* cubic Hg3O2Cl2 [I2_13, no. 199]: r2SCAN+rVV10 net magnetic moment μ 0.00 μ_B/atom
* triclinic VCoLiF7 [P-1, no. 2], element: Li: r2SCAN+U energy above hull (E_hull) of the Li-free host framework 63 meV/atom
* orthorhombic Sr2AsF [Cmcm, no. 63]: r2SCAN meta-GGA ΔHf -2.34 eV/atom
* orthorhombic VI2 (vanadium(II) iodide) [Pbcn, no. 60]: r2SCAN+rVV10 largest atomic magnetic moment 2.66 Bohr magnetons, magnetic polarization J 0.38 T, min(E_non-FM) − EFM 6.1 meV per magnetic atom
* half-Heusler CoHfSb: r2SCAN meta-GGA mean atomic volume 18.3 Å^3/atom
* monoclinic TiGd4O4Se4 [C2/m, no. 12]: GGA-PBE net magnetic moment μ 0.00 μ_B/atom
* 2H-stannic sulfide [P-3m1, no. 164], two-dimensional crystal, 5 ML: PET-OMat-S+D3(BJ) (machine-learned potential) energy of cleavage 0.33 J/m2
* cubic Ag2Te (disilver telluride) [Pm-3m, no. 221]: GGA-PBE net magnetic moment μ 0.00 μ_B/atom
* zincblende Si0.5Ge0.5: DFT-LDA directionally averaged hole effective mass (harmonic mean) 0.165 m0
* LaTeBr [Pmmn]: r2SCAN+D4 ρ 4.82 g cm⁻³, formation energy with respect to competing phases 85 meV/atom
* tetragonal ordered Sn0.5Si0.5O2 [I-4, no. 82], -1.2% uniaxial deformation along [001]: GGA-PBEsol lowest Γ-point phonon frequency excluding acoustic modes (imaginary reported as negative) 121.0 cm⁻¹
* trigonal ordered Sc0.5Ga0.5N [P3m1, no. 156], +3% (0001) biaxial strain: GGA-PBEsol a 3.459 Å, c-axis lattice parameter 4.985 Å, ρ 4.587 g cm⁻³, average nearest-neighbor distance 1.998 Å, shortest Ga–X distance (X in the first shell) 1.949 Å, longest Ga–neighbour distance in the first coordination sphere 2.044 Å
* rhombohedral AgK3Cs2As2 [R-3m, no. 166]: r2SCAN+rVV10 ρ 3.86 g cm⁻³, formation energy with respect to competing phases 19 meV/atom, atomization energy per atom 2.17 eV/atom
* (110) chalcopyrite magnesium silicon arsenide surface [I-42d, no. 122], thickness t = 10.5 Å: GGA-PBE computed minimum vertical band gap 0.937 eV; vs expt.: bulk MgSiAs2 (I-42d): band gap = 1.83 eV
* tetragonal Tl2YbBa2H2 [I4/mmm, no. 139]: r2SCAN meta-GGA mean atomic volume 27.5 Å^3/atom
* cubic Rh3Nb [Pm-3m, no. 221]: r2SCAN meta-GGA θD from the mean sound velocity 502.4 K
* hexagonal CoNi2Se3 [P6_3/mcm, no. 193]: r2SCAN meta-GGA largest atomic magnetic moment 2.10 Bohr magnetons, magnetic polarization J 0.08 T, absolute spin polarisation at the Fermi level 9 %
* hexagonal PbICl (lead chloroiodide) [P-62m, no. 189]: HSE06 hybrid DFT computed band gap Eg 2.90 eV
* RuAl [P-6m2], on the lattice of RuCu: GGA-PBEsol lowest Γ-point phonon frequency excluding acoustic modes (imaginary reported as negative) 185.4 cm⁻¹, phonon resistivity ρph perpendicular to c at T = 300 K 14.30 μΩ·cm, phonon-limited resistivity along the c axis at 300 K 4.664 μΩ·cm, e-ph coupling constant 0.479, electronic mean free path ℓ at 300 K 6.691 nm; vs expt.: unstrained RuAl (Pm-3m): resistivity = 14.3 μΩ cm (polycrystal, 300 K, van der Pauw)
* monoclinic Fe2Cu2TeS3 [C2, no. 5]: r2SCAN meta-GGA ρ 4.86 g cm⁻³, formation energy with respect to competing phases 39 meV/atom, atomization energy per atom 3.94 eV/atom
* hexagonal GaZnSr [P-6m2, no. 187]: r2SCAN meta-GGA mean atomic volume 24.9 Å^3/atom
* fresnoite-type barium titanium germanate [P4bm, no. 100]: r2SCAN meta-GGA ρ 4.80 g cm⁻³, formation energy with respect to competing phases 9 meV/atom, atomization energy per atom 5.71 eV/atom; vs expt.: density = 4.89 g/cm³ (fresnoite type, powder, X-ray)
* Mn6GaSn [P-6m2]: r2SCAN meta-GGA mean atomic volume 15.6 Å^3/atom
* orthorhombic ruthenium diboride: GGA-PBEsol DOS within ~0.4 eV of EF 0.240 states/eV per atom, polarization-averaged intraband plasma energy 3.607 eV, directionally averaged resistivity–mean free path product 19.02 10⁻¹⁶ Ω m²